Calculated properties

beta-TeO₃, +1.6% [0001] uniaxial strain by evGW@r²SCAN → theoretical smallest direct gap 3.882 eV
ordered CuIn₀.₅Ga₀.₅Te₂ [I-4], biaxially strained by +2.25% in the (110) plane by HSE → theoretical smallest direct gap 0.951 eV, strain energy 8.537 meV/atom, ⟨σ∥⟩ (tension positive) 2.034 GPa [experiment: CuIn0.5Ga0.5Te2 (alloy, I-42d): band gap = 1.27 eV (film, optical absorption)]